Compound	Space group	System	measured	Functional	Result
La2OSeF2	No. 166	interstitial hydrogen atom	-	HSE06	trap level Et − Ev (+/-) 2.01 eV; trap depth Ec − Et (+/-) 1.76 eV
ZrPd2Sn	Fm-3m	-	-	LDA	calculated Eg 0.0 eV
AlTaMg2B8	No. 191	neutral magnesium-on-aluminum antisite defect, 48 atoms/cell	-	r2SCAN	electronic DOS in a window of about ±0.4 eV centered on the Fermi energy 0.159 states/eV per atom
TiPd9Sb2	P4/mmm	-	-	r2SCAN	unscreened Drude plasma energy 3.10 eV; minimum Drude plasma frequency over polarization directions 2.36 eV; −ε1/ε2 at 633 nm 0.03; solar absorptance of an opaque sample 38 %; visible light transmission (VLT) through a 10 nm film 16 %; width of the hyperbolic frequency range 0.00 eV
Ca3SiN3F	No. 15	n-type conduction	-	r2SCAN with spin–orbit coupling	Seebeck coefficient S at T = 600 K and doping concentration 1e+18 cm⁻³ -501 μV/K; Seebeck coefficient S at T = 600 K and doping concentration 1e+19 cm⁻³ -306 μV/K; Seebeck coefficient S at T = 600 K and doping concentration 1e+20 cm⁻³ -134 μV/K; Seebeck coefficient S at T = 600 K and doping concentration 1e+21 cm⁻³ -67 μV/K
beta-PbO2	P42/mnm	-	volume = 13.87 Å³/atom (diffraction)	SCAN+rVV10	volume per atom 14 Å³/atom
lanarkite-type dilead molybdate	-	-	-	HSE06	magnetic moment 0.0 Bohr magnetons per atom
C10H16N2O2	No. 2	P = 1.5 GPa	-	G0W0+BSE	binding energy Eb of the lowest-energy direct exciton 1.215 eV; E_opt (first bright exciton) 3.879 eV; refractive index at λ = 589 nm from the Bethe–Salpeter equation 1.798
NbZr2Y	No. 123	-	-	r2SCAN	Y 4d partial density of states at the Fermi level per eV per Y atom 1.12; Zr 4d partial density of states at the Fermi level per eV per Zr atom 1.04; Nb 4d partial density of states at the Fermi level per eV per Nb atom 0.94
CaLiP	No. 194	-	-	PBEsol	C13 26.31 GPa; C33 78.17 GPa; C44 46.29 GPa; ν_VRH 0.174; polycrystalline P-wave velocity 6.979 km s⁻¹; polycrystalline transverse sound velocity 4.384 km s⁻¹
WTa4	No. 166	-	-	HSE06	min. optical phonon freq. at Γ (imag. as negative) 128.2 cm^-1
Zn2Rh4FeSi	No. 123	-	-	r2SCAN	magnetic moment 0.6 Bohr magnetons per atom
Rb4HCl2Br	No. 10	-	-	B1WC	volume per atom 35 Å³/atom
Mn9Ta2Hf	No. 166	-	-	r2SCAN	absolute value of eQV_zz/h at the tantalum nucleus 245 MHz; maximum tantalum nuclear quadrupole resonance (NQR) frequency 49.6 MHz
TiPdPtTe3Se3	R3	-	-	optB88-vdW	maximum zone-centre vibrational frequency of the computational cell 244.2 cm^-1
NpInI6	No. 5	-	-	r2SCAN+rVV10	formation energy per atom -1.0 eV atom⁻¹